{"compound": "LiMgVF7", "space_group": "C2", "method": "r2SCAN+U", "calculated least direct gap [eV]": 0.87}
{"compound": "Ac2 Ru1 Zn1", "space_group": "Amm2", "method": "PBEsol", "formation energy [eV per atom]": -0.13}
{"compound": "ordered SnTe0.25Se0.75", "space_group": "Pm", "method": "vdW-DF-cx", "formation energy [eV per atom]": -0.39}
{"compound": "B1 barium monotelluride", "method": "PBEsol", "elastic constant C44 [GPa]": 11.03, "Poisson's ratio (Hill average)": 0.266, "longitudinal speed of sound in a polycrystal [km/s]": 3.270, "transverse speed of sound in a polycrystal [km/s]": 1.846, "elastic Debye temperature [K]": 176.0}
{"compound": "Li2PtGa", "space_group": "F-43m", "system": "(331) surface", "method": "PBE", "surface energy [J/m²]": 0.88}
{"compound": "rock-salt magnesium monoxide", "system": "+0.8% uniaxial strain along [001]", "method": "rev-vdW-DF2", "volume [Å³ per atom]": 9.5, "experiment": "unstrained MgO (Fm-3m): volume = 9.34 Å³/atom (300 K, diffraction)"}
{"compound": "NaP3", "space_group": "R-3m", "method": "r2SCAN", "remark": "doubtful: it relaxed to a cell whose proportions differ from the given one's by over 8%; without LO-TO splitting", "highest zone-center phonon [cm⁻¹]": 808}
{"compound": "dolomite-type BaSn(BO3)2", "method": "r2SCAN", "static dielectric constant": 10.1, "experiment": "static permittivity = 8.5 (ceramic, commercial LTCC product)"}
{"compound": "Au1 Bi1 Na2", "space_group": "P41212", "method": "r2SCAN+rVV10", "density [g/cm³]": 5.75, "energy above competing phases [meV/atom]": 170, "cohesive energy [eV/atom]": 2.40, "states at Fermi level [per eV per atom]": 0.01}
{"compound": "Ag2VO2(PO4)", "space_group": "C2/m", "method": "PBE", "density [g/cm³]": 5.02, "energy above competing phases [meV/atom]": 9, "cohesive energy [eV/atom]": 4.88}
{"compound": "CuGaSiSe4", "space_group": "I-4", "method": "r2SCAN+rVV10", "volume [Å³ per atom]": 22.3}
{"compound": "potassium calcium trifluoride fluoroperovskite", "space_group": "Pm-3m", "method": "GW (G0W0 from PBEsol)", "calculated band gap [eV]": 10.02, "experiment": "KCaF3 (Pnma): band gap = 10.86 eV"}
{"compound": "alpha-MoB2", "space_group": "P6/mmm", "system": "at 10 GPa", "method": "PET-OMAD-S (machine-learned potential)", "remark": "without LO-TO splitting", "highest zone-center phonon [cm⁻¹]": 895}
{"compound": "Mo1 Ta2 Tc1", "space_group": "Fm-3m", "method": "r2SCAN", "phonon-limited resistivity at 300 K along the best direction in r2SCAN [μΩ cm]": 5.42}
{"compound": "KNaIn2Te4", "space_group": "I-4", "method": "HSE06", "calculated least direct gap [eV]": 1.74}
{"compound": "As2 O8 Rb1 Ta1", "space_group": "P-3m1", "method": "HSE06", "magnetic moment [μB per atom]": 0.00}